Simulation summary

NbZn4 in #74 was studied in DFT (r2SCAN), where its mean interband ε2 from 800 to 2500 nm equals 29. CsSbO3 in R-3 was studied in r2SCAN+rVV10, where its hole mass (in the ab plane) equals 6.7 m_e and its hole mass (along c) equals 8.3 m_e. TmCrO3 in #62 was studied in r2SCAN+U, where its shear modulus equals 110 GPa, its Young's modulus equals 282 GPa, its Poisson ratio equals 0.28, its density equals 8.40 g/cm³, its hydrostatic bulk modulus equals 214 GPa and its universal anisotropy index equals 0.13. the monoclinic Lu2WO6(001)/rhombohedral InF3(10-14) heterointerface was studied in r2SCAN+rVV10 with HSE06 band edges, where its valence offset (film less substrate) equals 2.03 eV and its conduction offset (film less substrate) equals 0.338 eV. Within r2SCAN shifted to the HSE06 gap, Rb3TlCr2O8 in #164 is found to have a refractive index at long wavelengths of 1.96, an electronic permittivity of 3.83, a refractive index at 589 nm of 2.04, a birefringence at long wavelengths of 0.005, a birefringence at 589 nm of 0.008 and a Abbe number of 14. Within MS1, CeIrSn3 in #107 is found to have a net moment of 0.21 μB per atom. Within DFT (PBEsol), ZnSiO3 in #155 (under biaxial strain of -1% in the (0001) plane) (remark: without LO-TO splitting) is found to have a top optical phonon of 812 cm⁻¹. Ir2ZnSn2 in #164 was studied in DFT (r2SCAN), where its states at Fermi level with spin-orbit coupling equals 0.37 per eV per atom. TiZn7 in #225 was studied in hybrid DFT (HSE06), where its density of states within about 0.2 eV of the Fermi level equals 0.290 states/eV per atom. Within the study of adsorption in HSE06+D4 (starting from r2SCAN's structures), the (001) surface of CuGaSiSe4 in I-4 (slab: large) is found to have an adsorption energy of CO by HSE06+D4 of -0.82 eV. Within DFT (r2SCAN), GaZrSbO6 in P42nm is found to have an electrons per atom (filled shells, Ga 4s) of 0.5, a band centre from the valence band top (filled shells, Ga 4s) of -6.12 eV, an electrons per atom (filled shells, Ga 4p) of 0.7, a band centre from the valence band top (filled shells, Ga 4p) of -4.01 eV, an electrons per atom (filled shells, Zr 4d) of 1.7 and a band centre from the valence band top (filled shells, Zr 4d) of -3.47 eV. Within DFT (r2SCAN), a (10-10) slab of Pr3WO6(BO3) in #173 (top layer 2 O, then O, from the bulk band edges) (remark: 4f levels left out) is found to have a surface electron affinity of 3.72 eV. Within DFT (PBEsol), Hf2Al in #189 is found to have an elastic constant C33 of 204.7 GPa, an elastic constant C44 of 85.97 GPa, a Poisson's ratio (Hill average) of 0.243, a longitudinal speed of sound in a polycrystal of 4.379 km/s, a transverse speed of sound in a polycrystal of 2.551 km/s and an elastic Debye temperature of 311.4 K. Within DFT (r2SCAN), Co2Ni3 in #43 is found to have an energy of formation of 0.09 eV per atom. Within hybrid DFT (HSE06), manganese at the antimony position (Mn_Sb) in double perovskite Ba2YSbO6 in #225 is found to have a transition level above valence band (+2/+1) of 0.07 eV, a transition level below conduction band (+2/+1) of 5.65 eV, a transition level above valence band (+1/0) of 0.34 eV, a transition level below conduction band (+1/0) of 5.39 eV, a transition level above valence band (0/-1) of 0.65 eV and a transition level below conduction band (0/-1) of 5.07 eV. Sc4Ni2C5 in #25 was studied in DFT (r2SCAN), where its unscreened plasma energy of free electrons equals 2.79 eV, its least unscreened plasma energy over polarisations equals 1.01 eV, its lowest plasmon equals 11.57 eV, its sunlight absorbed by an opaque piece equals 55 %, its daylight through a 10 nm film equals 29 % and its width of hyperbolic range equals 0.25 eV. CuVO3F in P-1 (at 600 K) was studied in DFT (r2SCAN), where its lattice thermal conductivity equals 3.5 W/(m K), its isotopically pure lattice thermal conductivity equals 3.5 W/(m K), its lattice thermal conductivity in 100 nm grains equals 3.1 W/(m K), its lattice thermal diffusivity equals 0.99 mm²/s, its isochoric heat capacity equals 3.50 MJ/(m³ K) and its heat capacity weighted anharmonic linewidth percent of frequency equals 5.8. chalcopyrite ZnGeAs2 (under biaxial strain of +1% in the (100) plane) was studied in DFT (PBEsol), where its volume equals 22.6 Å³ per atom. Measurements on unstrained ZnGeAs2 (I-42d) find a volume of 22.40 Å³/atom (diffraction). A sheet of AgNCO in P21/m (3 layers) was studied in rVV10, where its cleavage energy equals 0.65 J/m². CaMg2N2 in #164 was studied in hybrid DFT (HSE06), where its assured density-of-states mass of the holes in HSE06 equals 1.33 mₑ. V2Pt9In in #123 was studied in DFT (r2SCAN), where its sizes of spin moments (with spin-orbit coupling, V) equals 1.43 μB. Within HSE06 with spin–orbit coupling, holes in wurtz-stannite Ag2CdSnS4 is found to have a Seebeck coefficient at 300 K (doping 1e+18 per cm³) of 490 μV/K, a Seebeck coefficient at 300 K (doping 1e+19 per cm³) of 296 μV/K, a Seebeck coefficient at 300 K (doping 1e+20 per cm³) of 129 μV/K and a Seebeck coefficient at 300 K (doping 1e+21 per cm³) of 57 μV/K. Within DFT (r2SCAN), the 99Ru Mössbauer resonance in Ce6Ru2Pb in #12 is found to have an isomer shift against Ru metal (Ru) of -0.06 mm/s, a quadrupole coupling (Ru) of 1.52 mm/s and a field gradient Vzz (Ru) of 19.7 ×10²¹ V/m². Ti2PtCuIn2 in #187 was studied in MACE-MPA-0 (machine-learned potential) (remark: without LO-TO splitting), where its top optical phonon equals 218 cm⁻¹.